Simulation summary

Calculations on the LuO4Y (100) surface [Cm, #8] (terminated by O over O and Lu) with DFT-r2SCAN yield an E_vac − EF of 6.60 eV.
Calculations on Cs2WS4 [Pnma] (at 300 K) with r²SCAN+rVV10 yield a 50% thermal conductivity accumulation frequency at 100 nm grain size of 25 1/cm and a 90% thermal conductivity accumulation frequency at 100 nm grain size of 57 1/cm.
Calculations on PbGe2Se2Te [P3m1] with rMS-RPBEl yield an electron effective mass m* of 0.21 m_e.
Calculations on Ga4PdRhY2 [Amm2, #38] with DFT-r2SCAN yield a formation enthalpy of -0.85 eV atom⁻¹.
Measurements on Mo2N (I41/amd) find a formation enthalpy of -69.61 kJ/mol (powder, 298 K, combustion calorimetry). With rVV10, we obtain for Mo2N [I41/amd, #141] a formation enthalpy of -0.26 eV atom⁻¹.
With DFT-HSE06, we obtain for the Ga–S complex (GaSi–SO) in alpha-quartz O2Si (remark: Ga_Si–S_O(+3) has rearranged away from the named sites; Ga_Si–S_O(+3) may not be converged) a M_tot (q = +3) of 0 μB.
Calculations on AgCuInSc [F-43m, #216] with DFT-r2SCAN yield a stiffness coefficient c11 of 121 GPa, a stiffness coefficient c12 of 91.6 GPa and a stiffness coefficient c44 of 65.5 GPa.
With r²SCAN+rVV10, we obtain for Cu2SnTe3 [Cc, #9] a density of states at the Fermi level with spin-orbit coupling of 0.07 per eV per atom.
With DFT-r2SCAN, we obtain for BiGeAsO6 [P312] an electronic part of the relative permittivity at the r²SCAN level of 4.67.
Calculations on borcarite (Ca4Mg[B4O6(OH)6](CO3)2) with r²SCAN+rVV10 yield a band gap pressure coefficient of 164 meV/GPa, a calculated V(dE_g/dV) of -10.7 eV, a calculated direct-gap volume deformation potential aV of -9.76 eV and a bulk modulus of 64.9 GPa.
With DFT-HSE06, we obtain for BaSSe2V [Amm2, #38] a calculated band gap of 0.00 eV.
Calculations on CsFeO8S2 [P-3, #147] with r²SCAN+U yield a ⟨μ_spin(Fe)⟩ including induced moments of 5 μB.
With DFT-r2SCAN, we obtain for Sb-121 Mossbauer data on BEuS4Sb [Pnma, #62] a Sb isomer shift δ (vs. InSb) of -4.37 mm/s, an eQV_zz(Sb) of 12.57 mm/s, a Sb-site Vzz of -28.7 ×10²¹ V/m² and a Sb quadrupolar asymmetry parameter ηQ of 0.43.
With DFT-r2SCAN, we obtain for C2HfTa [R-3m, #166] a formation enthalpy of -0.93 eV atom⁻¹.
With TM, we obtain for AsHfP [P4/nmm, #129] a formation enthalpy of -0.93 eV atom⁻¹.
With DFT-r2SCAN, we obtain for AuBa2F6 [Cmce, #64] a Ba 5p PDOS per atom integrated over occupied states of 5.9, a barycentre of the filled part of the Ba 5p band referenced to the valence band edge Ev of -11.18 eV, an Au 5d PDOS per atom integrated over occupied states of 9.2, a barycentre of the filled part of the Au 5d band referenced to the valence band edge Ev of -3.08 eV, a F 2p PDOS per atom integrated over occupied states of 5.7 and a barycentre of the filled part of the F 2p band referenced to the valence band edge Ev of -3.89 eV.
Calculations on AgNi4Se8 [F-43m, #216] with DFT-r2SCAN yield a ħω_p of 2.53 eV, a root mean square (RMS) electron velocity on the Fermi surface of 2.98 ×10⁵ m/s and an interconnect figure of merit ρλ of 24.1 ×10⁻¹⁶ Ω m².
With DFT-r2SCAN, we obtain for As2BiO8Tl3 [P-3m1, #164] an electron effective mass in the ab plane of 0.42 m_e and a c-axis electron effective mass of 1.3 m_e.
With DFT-r2SCAN, we obtain for FeIrAl2 [P4/mmm] a Fe-site Vzz of -4.99 ×10²¹ V/m², a Fe quadrupolar asymmetry parameter ηQ of 0.00, an Al-site Vzz of -0.61 ×10²¹ V/m², an Al quadrupolar asymmetry parameter ηQ of 0.00, a magnitude of e²qQ/h at the Al site of 2.17 MHz and a position of the highest-frequency peak in the aluminum NQR spectrum of 0.651 MHz.
Calculations on the AlAs/InxAl1−xAs (x = 0.25) interface, (001) orientation, at the in-plane lattice constant of GaAs with HSE06 + SOC yield a CBM of In0.25Al0.75As relative to AlAs of 0.0703 eV, a VBM of AlAs relative to In0.25Al0.75As of -0.251 eV, a calculated band gap Eg of AlAs of 1.97 eV and a calculated band gap Eg of In0.25Al0.75As of 1.79 eV.
Calculations on the BIr5RhScSn (010) surface [Imm2, #44] with DFT-r2SCAN yield a surface formation energy of 2.36 J/m².
Calculations on AlSiTe3 [C2/m, #12] (on the lattice of InSiTe3) with r²SCAN+rVV10 yield a calculated band gap of 1.38 eV.
With SevenNet-0 (machine-learned potential), we obtain for Lu5YO9 [P31m] a lowest optical phonon frequency at Γ (imaginary shown as negative) of 67.93 1/cm.
Calculations on F4MnV [Cmmm, #65] with r²SCAN+U yield a Mn-site Vzz of 2.20 ×10²¹ V/m², a Mn quadrupolar asymmetry parameter ηQ of 0.38, a magnitude of e²qQ/h at the Mn site of 17.6 MHz, a position of the highest-frequency peak in the manganese NQR spectrum of 5.14 MHz, a V-site Vzz of 1.62 ×10²¹ V/m² and a V quadrupolar asymmetry parameter ηQ of 0.59.
Experiment gives S8V5 (C2/m) a density of 3.9 g/cm³ (single crystal, F2/m setting, measured density). With DFT-r2SCAN, we obtain for S8V5 [P2/m, #10] a D_calc of 3.51 g/cc, a formation energy ΔEcp relative to the most competing phases of 47 meV atom⁻¹, a cohesive energy of 4.77 eV atom⁻¹ and an electronic density of states at the Fermi level N(EF) of 0.38 per eV per atom.
Calculations on HgSe7TeZn7 [P3m1, #156] (+1% uniaxial strain along [0001]) with PET-OMat-S (machine-learned potential) yield a strain energy per atom of 0.674 meV atom⁻¹ and a stress along the uniaxial loading direction (positive for tension) of 0.851 GPa.
With DFT-r2SCAN, we obtain for Ir5RhSc6 [Cmmm, #65] a stiffness coefficient c44 of 83.8 GPa, a stiffness coefficient c55 of 83.8 GPa and a stiffness coefficient c66 of 60.6 GPa.
Measurements on unstrained OSr (NaCl structure, Fm-3m) find a smallest direct gap of 5.79 eV (2 K, at X). Calculations on rock-salt OSr (-2.4% uniaxial strain along [111]) with DFT-HSE06 yield a calculated minimum direct band gap of 4.849 eV.
Calculations on AuCrO2 [R-3m, #166] with r²SCAN+U yield an energy above hull (E_hull) of 0.0 meV atom⁻¹, a D_calc of 9.67 g/cc and a heat of formation with spin-orbit effects included of -1.573 eV atom⁻¹.
With WC, we obtain for MoRu2W [P4/mmm, #123] a DOS near EF (about ±0.4 eV) of 0.990 states/eV per atom.
With DFT-r2SCAN, we obtain for NSc2Zn [Cmcm, #63] a bulk elastic modulus of 115 GPa.
With r²SCAN with HSE06 band edges, we obtain for a Ni atom occupying a Zr lattice site (NiZr) in N2O3Zr3 [Cmcm, #63] (site 4c at 0 0.19 0.25) an E_ZPL (electron capture, initial charge -1) of 2.44 eV, a Franck–Condon relaxation energy on electron trapping by the -1 charge state of 0.89 eV, an avg. phonon energy (e⁻ capture at q = -1) of 67 meV, a Huang–Rhys factor S (lower bound, electron capture, q = -1) of 13.3, a classical barrier height Eb for radiationless electron capture at defect charge -1 of 0.67 eV and an Eem (radiative e⁻ capture, initial charge -1) of 1.55 eV.